Simulation summary

When ZnO (I4/m) is calculated with r2SCAN, the electric field gradient Vzz at Zn is 6.88 ×10²¹ V/m², the electric field gradient asymmetry η at the zinc nucleus is 0.83, the unsigned quadrupole coupling constant (QCC) of Zn is 20.3 MHz, the highest ν_NQR(Zn) is 5.52 MHz, the electric field gradient Vzz at O is 2.43 ×10²¹ V/m² and the electric field gradient asymmetry η at the oxygen nucleus is 0.67. As measured, ZnO (P63mc) has a quadrupole coupling of 2.406 MHz (for Zn, for ⁶⁷Zn, at 296 K, by nuclear magnetic resonance, on a single crystal). We ran r2SCAN on Ba3 In2 O6 Y1 (P-3m1, #164) and found that its electric field gradient Vzz at Y is -3.15 ×10²¹ V/m², its electric field gradient asymmetry η at the yttrium nucleus is 0.00, its electric field gradient Vzz at In is -9.33 ×10²¹ V/m², its electric field gradient asymmetry η at the indium nucleus is 0.00, its unsigned quadrupole coupling constant (QCC) of In is 174 MHz and its highest ν_NQR(In) is 29.0 MHz. We ran r2SCAN on Al1 C1 Hf1 Ta1 (P-6m2, #187) and found that its electric field gradient Vzz at Hf is 10.5 ×10²¹ V/m², its electric field gradient asymmetry η at the hafnium nucleus is 0.00, its unsigned quadrupole coupling constant (QCC) of Hf is 854 MHz, its highest ν_NQR(Hf) is 183 MHz, its electric field gradient Vzz at Ta is 7.55 ×10²¹ V/m² and its electric field gradient asymmetry η at the tantalum nucleus is 0.00. We ran r2SCAN on Cr1 Ga2 Pt9 (P4/mmm, #123) and found that its electric field gradient Vzz at Ga is -0.01 ×10²¹ V/m². We ran r²SCAN+rVV10 on C15H18N2O2S (P-1, #2) and found that its electric field gradient Vzz at S is 1.61 ×10²¹ V/m², its electric field gradient asymmetry η at the sulfur nucleus is 0.03, its unsigned quadrupole coupling constant (QCC) of S is 2.70 MHz and its highest ν_NQR(S) is 1.35 MHz. We ran r2SCAN on Sr4Al3Sn (Pmm2) and found that its electric field gradient Vzz at Sn is -4.90 ×10²¹ V/m² and its electric field gradient asymmetry η at the tin nucleus is 0.82. When LiMnFeF6 (P321) is calculated with r²SCAN+U, the electric field gradient Vzz at Li is -0.046 ×10²¹ V/m², the electric field gradient asymmetry η at the lithium nucleus is 0.15, the unsigned quadrupole coupling constant (QCC) of Li is 0.045 MHz, the highest ν_NQR(Li) is 0.023 MHz, the electric field gradient Vzz at Mn is 0.51 ×10²¹ V/m² and the electric field gradient asymmetry η at the manganese nucleus is 0.61. We ran r²SCAN+rVV10 on Bi2 C1 La2 Y2 (I4/mmm, #139) and found that its electric field gradient Vzz at La is -12.8 ×10²¹ V/m², its electric field gradient asymmetry η at the lanthanum nucleus is 0.00, its unsigned quadrupole coupling constant (QCC) of La is 63.9 MHz, its highest ν_NQR(La) is 13.7 MHz, its electric field gradient Vzz at Y is -23.8 ×10²¹ V/m² and its electric field gradient asymmetry η at the yttrium nucleus is 0.08.